Calculated properties

At the PET-MAD-S 1.6 (machine-learned potential) level, AgAuTiMg (F-43m) shows a frequency of the lowest Γ-point optical mode (negative values denote imaginary frequencies) of 77.86 1/cm.
At the GGA-PBEsol level, Al3Cu4Ru (P3m1) shows a frequency of the lowest Γ-point optical mode (negative values denote imaginary frequencies) of 47.37 1/cm, a ρab (phonon-limited, 300 K) of 33.14 micro-ohm cm, a c-axis electron-phonon resistivity at 300 K of 31.09 micro-ohm cm, an electron-phonon coupling constant λ of 0.723 and an electron mean free path λ (300 K) of 5.518 nm.
According to HSE06, NbCoPtSi2 (I-4m2) (remark: doubtful: the cells may be in different spin or electronic states, so their differences needn't come from the stated change) has a frequency of the lowest Γ-point optical mode (negative values denote imaginary frequencies) of 100.1 1/cm.
At the HSE06 level, B11 CuTi shows a frequency of the lowest Γ-point optical mode (negative values denote imaginary frequencies) of 183.4 1/cm.
At the HSE06 level, Ba2Zn2SiPb (P-6m2) shows a frequency of the lowest Γ-point optical mode (negative values denote imaginary frequencies) of 50.50 1/cm.
According to HSE12s, SnRhCa (P4/nmm) has a frequency of the lowest Γ-point optical mode (negative values denote imaginary frequencies) of 99.94 1/cm.
At the LDA level, tetrataenite (FeNi) ((110) in-plane biaxial strain of +1%) shows a frequency of the lowest Γ-point optical mode (negative values denote imaginary frequencies) of 204.2 1/cm.
Experiment gives unstrained CdS (P63mc) a thermal conductivity of 20 W/(m K) (283 K, handbook value). Experiment gives unstrained CdS (greenockite, P63mc) a thermal conductivity of 14 W/(m K) (in the basal plane). Experiment gives unstrained CdS (wurtzite, P63mc) a thermal conductivity of 0.2 W/(cm K) (along c). According to GGA-PBEsol, wurtzite CdS (P63mc) (-1% uniaxial strain along [1-100]) has a frequency of the lowest Γ-point optical mode (negative values denote imaginary frequencies) of 42.20 1/cm, an average lattice thermal conductivity at 300 K of 13.46 W m⁻¹ K⁻¹, a κL (⊥ c, 300 K) of 13.22 W m⁻¹ K⁻¹, a lattice thermal conductivity parallel to c (300 K) of 13.95 W m⁻¹ K⁻¹ and a mean phonon thermal conductivity κph at 300 K, excluding phonon-isotope scattering of 14.17 W m⁻¹ K⁻¹.